DFT-r2SCAN gives AlB2-type ZrB2 (ε_biax = -1% in the (10-10) plane) a density of states within about 0.2 eV of the Fermi level of 0.099 states/eV per atom, an energy relative to the unstrained cell of 3.958 meV/atom and a mean in-plane stress, positive in tension of -6.293 GPa.
DFT-PBEsol predicts that NaZnSb [P4/nmm] has a density of states within about 0.2 eV of the Fermi level of 0.106 states/eV per atom, a Drude plasma energy (mean over directions) of 1.761 eV, a Drude plasma energy (in the basal plane) of 2.125 eV, a Drude plasma energy (along c) of 0.524 eV, a resistivity times mean free path, ρλ (mean over directions) of 85.20 10⁻¹⁶ Ω m² and a resistivity times mean free path, ρλ (in the basal plane) of 61.16 10⁻¹⁶ Ω m².
DFT (LDA) predicts that bcc W (ε_biax = -2% in the (111) plane) has a density of states within about 0.2 eV of the Fermi level of 0.479 states/eV per atom, a mean Fermi velocity of 8.555 10⁵ m/s, a Drude plasma energy (mean over directions) of 8.361 eV, a Drude plasma energy (in the basal plane) of 8.361 eV, a Drude plasma energy (along c) of 8.361 eV and a resistivity times mean free path, ρλ (mean over directions) of 7.072 10⁻¹⁶ Ω m². Measurements on W (Im-3m) find a product of resistivity and mean free path of 10.1 10⁻¹⁶ Ω m² (film, by Fuchs' model, Fuchs-Sondheimer fit of resistivity against thickness). Measurements on unstrained W (Im-3m) find a plasma energy of 6.41 eV (Drude fit by eye to infrared optical constants) and a plasma energy of 6.2 eV (295 K, Drude fit).
DFT (LDA) gives Cu [Fm-3m] a density of states within about 0.2 eV of the Fermi level of 0.291 states/eV per atom and a mean Fermi velocity of 10.98 10⁵ m/s.
LDA (VWN) predicts that hexagonal LaZn5 [P6/mmm] has a density of states within about 0.2 eV of the Fermi level of 0.411 states/eV per atom.
DFT-PBE gives the (110) surface of Mo [Im-3m] (11.1 Å film) a density of states within about 0.2 eV of the Fermi level of 0.844 states/eV per atom.
DFT-PBE gives CsCl-type RhIn [Pm-3m] a density of states within about 0.2 eV of the Fermi level of 0.558 states/eV per atom and a mean Fermi velocity of 4.085 10⁵ m/s.
DFT-PBE predicts that trigonal AgIn3 [P-3m1] has a density of states within about 0.2 eV of the Fermi level of 0.443 states/eV per atom and a mean Fermi velocity of 10.41 10⁵ m/s.
DFT-PBEsol predicts that trigonal MoTaCN [P3m1] has a density of states within about 0.2 eV of the Fermi level of 0.400 states/eV per atom, a mean Fermi velocity of 3.305 10⁵ m/s, a Drude plasma energy (mean over directions) of 3.752 eV, a Drude plasma energy (in the basal plane) of 3.801 eV, a Drude plasma energy (along c) of 3.651 eV and a resistivity times mean free path, ρλ (mean over directions) of 13.87 10⁻¹⁶ Ω m².
DFT-PBEsol predicts that TaN [P63mc] has a density of states within about 0.2 eV of the Fermi level of 0.214 states/eV per atom, a mean Fermi velocity of 3.312 10⁵ m/s, a Drude plasma energy (mean over directions) of 2.433 eV, a Drude plasma energy (in the basal plane) of 2.501 eV, a Drude plasma energy (along c) of 2.290 eV and a resistivity times mean free path, ρλ (mean over directions) of 33.45 10⁻¹⁶ Ω m².
DFT-PBEsol gives HfTaCN [P4/mmm] a density of states within about 0.2 eV of the Fermi level of 0.313 states/eV per atom, a mean Fermi velocity of 9.088 10⁵ m/s, a shear modulus (Hill average) of 201.6 GPa, a Young's modulus (Hill average) of 498.4 GPa, an elastic constant C11 of 586.1 GPa and an elastic constant C12 of 257.5 GPa.
DFT (LDA) gives TaAl2 [I4/mmm] a density of states within about 0.2 eV of the Fermi level of 0.636 states/eV per atom and a mean Fermi velocity of 5.476 10⁵ m/s.
DFT (LDA) predicts that CaPt5 [P6/mmm] has a density of states within about 0.2 eV of the Fermi level of 0.578 states/eV per atom.
PBE+D3(BJ) predicts that Hf2SSe2Te [P3m1] (remark: doubtful) has a density of states within about 0.2 eV of the Fermi level of 0.197 states/eV per atom.
DFT-PBE predicts that HfNbC [R3m] has a density of states within about 0.2 eV of the Fermi level of 0.658 states/eV per atom and a mean Fermi velocity of 3.833 10⁵ m/s.
DFT-PBE predicts that Nb3Sb [Pm-3n] (remark: doubtful) has a density of states within about 0.2 eV of the Fermi level of 0.507 states/eV per atom.
DFT-PBEsol predicts that LiCo2Ge [Fm-3m] has a density of states within about 0.2 eV of the Fermi level of 0.586 states/eV per atom and a mean Fermi velocity of 3.774 10⁵ m/s.
DFT-r2SCAN predicts that orthorhombic Sr2CuO3 [Immm] has a density of states within about 0.2 eV of the Fermi level of 0.116 states/eV per atom.
DFT-PBEsol predicts that cubic ZrN has a density of states within about 0.2 eV of the Fermi level of 0.326 states/eV per atom, a mean Fermi velocity of 10.38 10⁵ m/s, a Drude plasma energy (mean over directions) of 8.935 eV and a resistivity times mean free path, ρλ (mean over directions) of 6.558 10⁻¹⁶ Ω m². In experiments on ZrN (Fm-3m), the plasma energy is 8.07 eV (film, 295 K, Drude-Lorentz fit to published optical spectra).
AM05 gives rhombohedral TaNbMoC2 [R3m] a density of states within about 0.2 eV of the Fermi level of 0.510 states/eV per atom.
DFT-PBEsol predicts that B2 RhY [Pm-3m] (remark: doubtful) has a density of states within about 0.2 eV of the Fermi level of 0.386 states/eV per atom and a mean Fermi velocity of 3.920 10⁵ m/s.
DFT (LDA) gives zinc-blende Sn0.5Ge0.5 (ε_biax = -3% in the (001) plane) a density of states within about 0.2 eV of the Fermi level of 0.056 states/eV per atom.
DFT-r2SCAN gives hexagonal ScAuGe [P6_3mc] (remark: doubtful) a density of states within about 0.2 eV of the Fermi level of 0.134 states/eV per atom.
DFT-PBEsol predicts that tetragonal CaNi2Si2 [I4/mmm] has a density of states within about 0.2 eV of the Fermi level of 0.579 states/eV per atom, a shear modulus (Hill average) of 58.20 GPa, a Young's modulus (Hill average) of 149.4 GPa, an elastic constant C11 of 200.4 GPa, an elastic constant C12 of 52.46 GPa and an elastic constant C13 of 86.98 GPa.
rev-vdW-DF2 gives MoAlB MAB phase a density of states within about 0.2 eV of the Fermi level of 0.233 states/eV per atom.
DFT-r2SCAN gives trigonal WAlN2 [P3m1] a density of states within about 0.2 eV of the Fermi level of 0.650 states/eV per atom, a mean Fermi velocity of 2.417 10⁵ m/s, a Drude plasma energy (mean over directions) of 3.415 eV, a Drude plasma energy (in the basal plane) of 3.220 eV, a Drude plasma energy (along c) of 3.776 eV and a resistivity times mean free path, ρλ (mean over directions) of 11.84 10⁻¹⁶ Ω m².
DFT (LDA) predicts that tetragonal RuPdSi2 [P4/mmm] has a density of states within about 0.2 eV of the Fermi level of 0.432 states/eV per atom and a mean Fermi velocity of 5.244 10⁵ m/s.
DFT-PBE gives trigonal Ag2H [P-3m1] a density of states within about 0.2 eV of the Fermi level of 0.133 states/eV per atom.
WC predicts that tetragonal Zr2Ni [I4/mcm] has a density of states within about 0.2 eV of the Fermi level of 1.017 states/eV per atom.
DFT-r2SCAN predicts that orthorhombic HfZrTiN3 (010) [Imm2] (thickness t = 6.7 Å) has a density of states within about 0.2 eV of the Fermi level of 0.336 states/eV per atom.
LAK gives AlWCAs [P3m1] a density of states within about 0.2 eV of the Fermi level of 0.555 states/eV per atom and a mean Fermi velocity of 6.112 10⁵ m/s.
DFT-r2SCAN predicts that rhombohedral AlNbC [R3m] has a density of states within about 0.2 eV of the Fermi level of 0.190 states/eV per atom, a mean Fermi velocity of 5.927 10⁵ m/s, a Drude plasma energy (mean over directions) of 3.771 eV, a Drude plasma energy (in the basal plane) of 4.001 eV, a Drude plasma energy (along c) of 3.264 eV and a resistivity times mean free path, ρλ (mean over directions) of 20.86 10⁻¹⁶ Ω m².